{"formula": "Na3AmBi2", "sg": "P-3m1", "xc": "r2SCAN+rVV10", "states at Fermi level with spin-orbit coupling [per eV per atom]": 0.55}
{"formula": "triclinic C₁₈H₁₄N₈", "sg": "P1̄", "experimental value": "volume 10.39 Å³/atom (294 K, diffraction)", "xc": "r2SCAN+rVV10", "volume [Å³ per atom]": 9.7}
{"formula": "triclinic C₇H₇Ag₂BrO₈S", "sg": "P1̄", "xc": "r2SCAN+rVV10", "exfoliation energy without relaxing the layer [meV/Å²]": 42.4, "layer spacing in the crystal [Å]": 7.11, "shortest contact between layers [Å]": 1.69}
{"formula": "A15 V₃Ir", "sg": "Pm3̄n", "experimental value": "volume 13.70 Å³/atom (diffraction)", "xc": "r2SCAN+rVV10", "volume [Å³ per atom]": 13.3}
{"formula": "Ca2MgPd4Si3", "sg": "P-4m2", "xc": "r²SCAN", "energy of formation [eV per atom]": -0.77}
{"formula": "delta-UO₃", "experimental value": "band gap 2.17 eV (experimental value quoted from Idriss)", "xc": "r2SCAN+U", "computed band gap [eV]": 2.13}
{"formula": "orthorhombic BaPdGe₂", "sg": "Cmcm", "case": "(111)-oriented surface", "xc": "r²SCAN", "work function [eV]": 3.27}
{"formula": "C11H16O2S5", "sg": "P21", "xc": "r2SCAN+rVV10", "mean Bader charge (C) [e]": 0.06, "mean Bader charge (H) [e]": 0.06, "mean Bader charge (O) [e]": -1.14, "mean Bader charge (S) [e]": 0.14}
{"formula": "monoclinic Na₂AgNpO₆", "sg": "C2/m", "xc": "r²SCAN", "distance to the next valence band [eV]": 0.11}
{"formula": "hexagonal NpAlGa", "sg": "P6/mmm", "case": "1 + 1 superlattice", "xc": "HSE12s", "computed band gap [eV]": 0.00}
{"formula": "cubic GdGaO₃", "sg": "Pm3̄m", "case": "on the lattice of LaGaO3", "xc": "HSE06", "largest spin moment on one atom [μB]": 6.857}
{"formula": "Ti₂AlC MAX phase", "xc": "HSE06", "energy of formation [eV per atom]": -0.82}